r2SCAN predicts that Ba2Sn3O8 (space group C2/m) has a mean phonon frequency (Ba) of 108 cm-1, a mean phonon frequency (Sn) of 204 cm-1 and a mean phonon frequency (O) of 417 cm-1. HSEsol predicts that CdIn32Sn8S31 (space group P1) has a calculated band gap of 1.3 eV. r2SCAN+rVV10 predicts that Rb2TmYTe4 (space group P2/m) has a mean Bader basin volume (Rb) of 29.5 Å³, a mean Bader basin volume (Tm) of 16.8 Å³, a mean Bader basin volume (Y) of 16.6 Å³ and a mean Bader basin volume (Te) of 49.5 Å³. HSE06 predicts that Hg2(CN2)Cl2 (space group P21/c) has a calculated band gap of 3.1 eV. r2SCAN+rVV10 gives Be(BH4)2 (space group C2/c) a distance to the next valence band of 0.01 eV. PBEsol predicts that CoIrGe2 (space group Pmn21) (+2% uniaxial strain along [010], other dimensions held) (remark: without LO-TO splitting) has a top optical phonon of 278 cm⁻¹. r2SCAN gives Ac2O2Se (space group P-3m1) a rms displacement along one axis at 298 K (Ac) of 0.071 Å, a rms displacement along one axis at 298 K (O) of 0.089 Å and a rms displacement along one axis at 298 K (Se) of 0.085 Å. r2SCAN shifted to the HSE06 gap predicts that LiCrSnS4 (space group Imma) has a calculated onset above band gap of 0.40 eV, an onset of direct absorption at 10 per μm of 2.86 eV, a direct absorption at 589 nm of 0.71 per μm and an efficiency of an ideal solar cell 0.5 μm thick by direct absorption of 16.9 %. r2SCAN+rVV10 gives SrAu2S2 (space group I41/amd) (at 300 K) a lattice thermal conductivity within one 100 nm grain (a) of 1.8 W/(m K), a lattice thermal conductivity within one 100 nm grain (b) of 1.8 W/(m K) and a lattice thermal conductivity within one 100 nm grain (c) of 1.1 W/(m K). rev-vdW-DF2 gives α-AgGaO2 a lattice constant a of 3.012 Å and a lattice constant c of 18.690 Å. Experiment gives it a = 2.991, c = 18.555 Å (3-layer polytype, powder XRD). rev-vdW-DF2 gives CuNCO (space group Cmcm) a volume of 13 Å³ per atom. PBEsol gives Ba2Pt6Si (space group C2/m) a density of 14.19 g/cm³, a mean distance to the nearest neighbour of 2.618 Å, a lattice constant a of 9.912 Å, a lattice constant b of 5.760 Å, a lattice constant c of 6.247 Å and a β of the conventional cell of 104.7 °. r2SCAN gives CsMn(SCN)3 (space group P21/c) a field gradient Vzz (Cs) of -3.83 ×10²¹ V/m², a field gradient's asymmetry (Cs) of 0.48, a quadrupole coupling size (Cs) of 0.318 MHz and a highest NQR line (Cs) of 0.066 MHz. r2SCAN gives Hf6Ga2Al (space group P-62m) a states at the Fermi level per eV per atom of its element (Hf 5d) of 0.96, a states at the Fermi level per eV per atom of its element (Ga 4s) of 0.012, a states at the Fermi level per eV per atom of its element (Ga 4p) of 0.20 and a states at the Fermi level per eV per atom of its element (Al 3p) of 0.28. r2SCAN+rVV10 predicts that KCuTcCl6 (space group P-31c) has an energy above hull of 60 meV/atom, a cohesive energy of 3.42 eV/atom and a density of 2.94 g/cm³. r2SCAN gives YbPtIn4 (space group Cmcm) an elastic constant (C44) of 28.1 GPa, an elastic constant (C55) of 45.7 GPa and an elastic constant (C66) of 24.1 GPa.